* Co4Ga3Al (P4/mmm): r²SCAN magnetic moment 0.0 μ_B/atom
* HfZr3N4 (R-3m): r²SCAN main component Vzz of the EFG tensor at Hf 1.96 ×10²¹ V/m², asymmetry parameter of the electric field gradient at Hf 0.00, absolute value of eQV_zz/h at the hafnium nucleus 160 MHz, highest zero-field quadrupole resonance frequency of the Hf nuclei 34.3 MHz
* Fm-3m ScSb(100) on P63/mmc AgAlO2(10-10): r2SCAN+rVV10 with HSE06 band edges (remark: this method failed a lab check: a barrier's change between two metals on one substrate) φBn 0.249 eV, φBp 2.63 eV
* HfTiMoRh (P4mm): r²SCAN mean atomic volume 16 Å³ per atom
* Pm-3m FeRh(100) deposited on Fm-3m MgO(100), fit 2: r2SCAN+rVV10 (remark: this method failed a lab check: work of separation) work of separation 1.07 J m⁻²
* Cu3P (P63cm): r²SCAN Cu 3d partial density of states at the Fermi level per eV per Cu atom 0.031, P 3p partial density of states at the Fermi level per eV per P atom 0.13
* dihafnium silicide (P-62m): TM mean atomic volume 19 Å³ per atom
* Mg5In3 (Fmmm): r2SCAN+rVV10 magnetic moment 0.0 μ_B/atom
* Zn2PN3 (Cmc21): G0W0 with spin-orbit coupling calculated band gap 4.4 eV; vs expt.: band gap = 3.7 eV (powder, diffuse reflectance)
* Zr6CN5 (R32): r2SCAN+rVV10 calculated band gap 0.0 eV
* CaIr2Si2 (I4/mmm): r²SCAN highest phonon energy ħω_max 56 meV
* amorphous Hf39Al32Zr29 oxide: r2SCAN+rVV10 (remark: a learned potential made the glass) κ_min (Cahill-Pohl, 300 K) 1.0 W m-1 K-1, Cahill–Pohl κ_min in the high-temperature limit 1.2 W m-1 K-1, longitudinal acoustic velocity 5.41 km/s, transverse sound velocity vt 2.85 km/s
* FeGa2O4 (P-3m1): rVV10 (remark: doubtful) c-axis length 9.383 Å
* VCrGe (Pnma): r²SCAN absolute value of eQV_zz/h at the chromium nucleus 10.5 MHz, highest zero-field quadrupole resonance frequency of the Cr nuclei 5.40 MHz, main component Vzz of the EFG tensor at Ge 6.30 ×10²¹ V/m², asymmetry parameter of the electric field gradient at Ge 0.58, absolute value of eQV_zz/h at the germanium nucleus 29.9 MHz, highest zero-field quadrupole resonance frequency of the Ge nuclei 4.84 MHz
* RhAsS (Pca21), at 600 K: r²SCAN 100 × F_cubic/F_harmonic at classical thermal displacements 15, percentage of the inverse lifetime of heat-carrying phonons due to four-phonon collisions 4, Wigner coherence term as a percentage of total κL 1
* LiFeGeO4 (Imma): r2SCAN+U electron band mass 2.80 m_0